Na2Pb2Ge2O7 [P-3] by r2SCAN meta-GGA -> volume 15.3 Å³ per atom
CaZnIn5 [P4/mmm], Y_Ca center, sublattice concentration 1/4 by HISS -> density of states within about 0.4 eV of the Fermi level 0.327 states/eV per atom
lutecium (Lu) [R-3m] by r2SCAN meta-GGA -> states at the Fermi level per eV per atom of its element (Lu 5d) 0.60, states at the Fermi level per eV per atom of its element (Lu 4f) 0.002
B2 NiAl [Pm-3m] by HISS (remark: without LO-TO splitting) -> highest zone-center phonon 298 cm⁻¹
LiSr3Tl [Cmcm] by r2SCAN meta-GGA -> density 4.07 g/cm³, energy above competing phases 23 meV/atom, cohesive energy 2.05 eV/atom, states at Fermi level 0.67 per eV per atom
Cs2UBr5Cl [I4mm] by r2SCAN+U -> site moments (U) 1.90 μB
Pd5Ag7 [C2/m] by r2SCAN meta-GGA -> volume 16.2 Å³ per atom
LaIrSiP [P4/nmm] by r2SCAN meta-GGA -> interband ε2 (3 eV) 12, interband ε2 (5 eV) 9.0
Zr10Co9CuSn2Bi8 [P-4] by HSE06 hybrid DFT -> calculated band gap 1.14 eV
KPH4 [Cmcm] by r2SCAN meta-GGA -> distance to the next valence band 0.80 eV
AgRh5Se8 [F-43m] by r2SCAN meta-GGA -> formation energy -0.43 eV per atom
Cs3FeCl5 [I4/mcm] by HSE06 hybrid DFT -> calculated band gap 3.63 eV
RuBi4I2 [I4/m] by HSE06 with spin–orbit coupling -> undoped conductivity over relaxation time (600 K) 0.0038 ×10¹⁸ per Ω m s, undoped conductivity over relaxation time (900 K) 0.090 ×10¹⁸ per Ω m s
Y5CuAl4 [P4/mmm] by r2SCAN meta-GGA -> mean interband ε2 from 800 to 2500 nm 26
VB2O4 [C2/c] by r2SCAN+U -> elastic constant (C11) 359 GPa, elastic constant (C12) 123 GPa, elastic constant (C13) 95.7 GPa, elastic constant (C22) 329 GPa, elastic constant (C23) 142 GPa, elastic constant (C33) 422 GPa
B1 yttrium monosulphide by HSEsol -> isotropic shear modulus 50.2 GPa, isotropic Young's modulus 131 GPa, isotropic Poisson's ratio 0.299, elastic constant C11 265 GPa, elastic constant C12 30.0 GPa, elastic constant C13 30.0 GPa; vs measured: shear modulus = 48.88 GPa (NaCl type, polycrystal), Young's modulus = 125.5 GPa (single crystal, isotropic average of ultrasonic single-crystal elastic constants), Poisson's ratio = 0.284 (NaCl type, polycrystal), C11 = 250 GPa, C12 = 20 GPa
Ra2ZnSb2 [Ibam], 121Sb Mössbauer effect by r2SCAN+rVV10 -> isomer shift against InSb (Sb) 0.95 mm/s, quadrupole coupling (Sb) 6.22 mm/s, field gradient Vzz (Sb) -14.2 ×10²¹ V/m², field gradient's asymmetry (Sb) 0.09
silver aluminum disulfide (AgAlS2) [P-4m2], pressurized to 0.5 GPa by r2SCAN+D3(BJ)-ATM -> lowest optical phonon at the zone centre (negative if imaginary) 63.57 cm⁻¹, mean electronic relative permittivity 5.298, long-wavelength refractive index (mean over directions) 2.302, birefringence (extraordinary less ordinary index) 0.139; vs measured: AgAlS2 (chalcopyrite, I-42d) at ambient pressure: refractive index = 2.3
Y2ZrNiCu2Al3 [Amm2] by r2SCAN meta-GGA -> states at the Fermi level 0.72 per eV per atom
La2Ni5B4 [C2/m] by r2SCAN meta-GGA -> absorption of a small sphere in water (400 to 700 nm) 16 μm²/μm³, absorption of a small sphere in water (700 to 1350 nm) 5.1 μm²/μm³
LaZnPO [P4/nmm], (100)-oriented surface, terminated by LaZnPO over LaZnPO by r2SCAN meta-GGA -> surface energy 0.98 J/m²
BaCuRuF7 [Cc] by r2SCAN meta-GGA -> nearest neighbours (Cu–F) 1.86 Å, nearest neighbours (Ru–F) 1.94 Å, nearest neighbours (Ba–F) 2.66 Å
Mg2Al3MoS8 [R-3m] by r2SCAN meta-GGA -> formation energy -1.27 eV per atom
tetragonal CuAlS2(101) on a hexagonal Si3N4(10-10) substrate by r2SCAN+rVV10 with HSE06 band edges -> valence offset (film less substrate) 1.07 eV, conduction offset (film less substrate) -1.58 eV